Simulation summary

At the HSE12 level, magnesium titanium trioxide (MgTiO<sub>3</sub>) (space group Cmc2<sub>1</sub>) shows a calculated band gap of 4.6 eV. Experimentally, MgTiO3 (geikielite, R-3) has a band gap of 3.7 eV. According to r²SCAN, Cu<sub>4</sub>CrTe<sub>4</sub> (space group I-42m) has a volume of 23 Å³ per atom. At the r²SCAN+rVV10 level, the (001) SrPd<sub>2</sub>Bi<sub>2</sub> surface (space group P4/nmm) (outermost layer a half-occupied layer of Sr, subsurface Bi) shows a work function of 2.6 eV. At the r²SCAN+rVV10 with HSE06 band edges level, a v<sub>As</sub> center in diarsenic triselenide (As<sub>2</sub>Se<sub>3</sub>) (space group P-1) (lattice site 2i, frac. coords [0.06, 0.13, 0.16]) (remark: further charges may be stable; From another starting structure this defect rearranged the whole cell, so a lower form exists, its energies are upper limits, and its levels may be wrong) shows an emission width at 300 K (electron capture at charge 0) of 0.36 eV. According to HSE, β-TaON (space group P21/c) has a complexity factor of the electrons in HSE06 of 0.9, an electron mass in HSE06, in the lightest direction of 0.79 mₑ, an electron mass in HSE06, in the heaviest direction of 1.10 mₑ, a least vertical distance from the electrons' band to the next, near its edge, in HSE06 of 0.48 eV, an assured complexity factor of the electrons in HSE06 of 0.9 and an assured density-of-states mass of the electrons in HSE06 of 0.92 mₑ. At the revPBE+D3 level, Heusler Co<sub>2</sub>FeGe shows a lattice constant a of 5.660 Å. As measured, Co2FeGe (Fm-3m) has a = 5.738 Å. According to r²SCAN+rVV10, the TiAl<sub>3</sub>(001)/MnPt(110) interface has a work of separation of 4.83 J/m², a shortest distance across of 2.59 Å and a contact potential of -0.37 eV. According to r²SCAN, Zr<sub>3</sub>Ni<sub>6</sub>Ga<sub>2</sub> (space group Im-3m) has a field gradient Vzz (Zr) of 0.12 ×10²¹ V/m², a field gradient's asymmetry (Zr) of 0.00, a quadrupole coupling size (Zr) of 0.514 MHz, a highest NQR line (Zr) of 0.154 MHz, a field gradient Vzz (Ni) of 1.75 ×10²¹ V/m² and a field gradient's asymmetry (Ni) of 0.15. According to r²SCAN, Cs₃MnH₅ (space group No. 140) has a Neel temperature of 9.2 K, a mean field temperature of 14 K, a Curie Weiss temperature of -37 K, a magnon bandwidth of 1.9 meV and a fastest magnon speed of 1.2 km/s. At the r²SCAN+rVV10 level, SrGdAgTe<sub>3</sub> (space group Cmcm) shows a formation energy of -1.4 eV per atom. At the r²SCAN + spin-orbit coupling level, CaCuN (space group P4<sub>2</sub>/mmc) (remark: The undoped crystal's own electrons and holes change the coefficient by 10 μV/K or more up to 10¹⁹ per cm³ at 600 K and up to 10²⁰ at 900 K, and the second set's often at heavier doping and lower temperature too. Those values, of which some even have their sign reversed, hang on the gap, and on giving electrons and holes the same relaxation time. r2SCAN usually makes a gap too narrow. HSE06 gives these bands a gap of 1.36 eV) shows a undoped conductivity over relaxation time (a, 300 K) of 0.00074 ×10¹⁸ per Ω m s, a undoped conductivity over relaxation time (a, 600 K) of 0.29 ×10¹⁸ per Ω m s, a undoped conductivity over relaxation time (a, 900 K) of 2.7 ×10¹⁸ per Ω m s, a undoped conductivity over relaxation time (c, 300 K) of 0.00029 ×10¹⁸ per Ω m s, a undoped conductivity over relaxation time (c, 600 K) of 0.038 ×10¹⁸ per Ω m s and a undoped conductivity over relaxation time (c, 900 K) of 0.27 ×10¹⁸ per Ω m s. At the r²SCAN level, the O 1s core level of cubic LaAlO3 (space group Pm-3m) (reference: IrO2, in space group 136) shows a binding energy from the valence band top of 528.10 eV, a binding energy shift of -1.90 eV, an initial state part of the shift of -3.75 eV and a screening part of the shift of 1.85 eV.